Experimental results

Researchers measured Pr3Ni2B2N3 (I4/mmm, 20 atoms per cell, 295 K, X-ray powder diffraction) and found that its unit-cell volume is 269.1 Å³, or 13.46 Å³ per atom.
When CuInSe2 (I-42d, Z = 4, X-ray powder diffraction at room temperature) is measured, the unit-cell volume is 388.5 Å³, or 24.28 Å³ per atom.
Researchers measured Li2Si2O5 (Pbcn, Z = 4, diffraction) and found that its unit-cell volume is 398.2 Å³, or 11.06 Å³ per atom.
When Al3Os2 (I4/mmm, 10 atoms per cell) is measured, the unit-cell volume is 136.8 Å³, or 13.68 Å³ per atom.